Task: estimate the r²SCAN result for La9In2Sn (#123).
Answer: shear modulus μ 23.7 GPa, Young's modulus E 58.8 GPa, Poisson's ratio 0.24, density ρ 6.79 g/cm3, bulk modulus 37.9 GPa and universal elastic anisotropy index 0.26

Task: estimate the r²SCAN result for MgCuSi (#129).
Answer: shear modulus μ 47.3 GPa, Young's modulus E 121 GPa, Poisson's ratio 0.28, density ρ 4.10 g/cm3, bulk modulus 90.6 GPa and universal elastic anisotropy index 0.10

Task: estimate the r²SCAN result for Pd6GeAs2 (#189).
Answer: shear modulus μ 32.2 GPa, Young's modulus E 90.5 GPa, Poisson's ratio 0.41, density ρ 10.3 g/cm3, bulk modulus 157 GPa and universal elastic anisotropy index 0.87

Q: What does r²SCAN give for Ir5B4 (#194)?
A: The shear modulus μ is 105 GPa, the Young's modulus E is 284 GPa, the Poisson's ratio is 0.35, the density ρ is 16.7 g/cm3, the bulk modulus is 315 GPa and the universal elastic anisotropy index is 1.4.
In the lab, Ir5B4 (I41/a) shows a bulk modulus of 310 GPa (powder, synchrotron XRD in diamond anvil cell).

Task: estimate the r²SCAN result for Ca2Fe2Co3C4 (Fmmm).
Answer: shear modulus μ 111 GPa, Young's modulus E 281 GPa, Poisson's ratio 0.26, density ρ 5.96 g/cm3, bulk modulus 194 GPa and universal elastic anisotropy index 0.45

Task: estimate the r²SCAN result for Zr5Ge3N (#193).
Answer: shear modulus μ 99.1 GPa, Young's modulus E 244 GPa, Poisson's ratio 0.23, density ρ 7.29 g/cm3, bulk modulus 151 GPa and universal elastic anisotropy index 0.05

Q: What does r²SCAN give for ScTi4N5 (#71)?
A: The shear modulus μ is 195 GPa and the Young's modulus E is 473 GPa.

Task: estimate the r²SCAN result for W2Ge (#129).
Answer: shear modulus μ 160 GPa and Young's modulus E 394 GPa

Q: What does r2SCAN+rVV10 give for NbVSe4 (P-6m2)?
A: The shear modulus μ is 24.1 GPa, the Young's modulus E is 61.0 GPa, the Poisson's ratio is 0.26, the density ρ is 5.88 g/cm3, the bulk modulus is 35.0 GPa and the universal elastic anisotropy index is 4.5.

Task: estimate the GGA-PBEsol result for TiNb2C3 (C2/m).
Answer: shear modulus μ 214 GPa and Young's modulus E 519 GPa

Task: estimate the r²SCAN result for Li2Be8C3N2 (R-3m).
Answer: shear modulus μ 180 GPa and Young's modulus E 395 GPa

Q: What does r²SCAN give for Ti3Pt4Sb4 (#121)?
A: The shear modulus μ is 50.3 GPa, the Young's modulus E is 134 GPa, the Poisson's ratio is 0.33, the density ρ is 9.98 g/cm3, the bulk modulus is 133 GPa and the universal elastic anisotropy index is 0.32.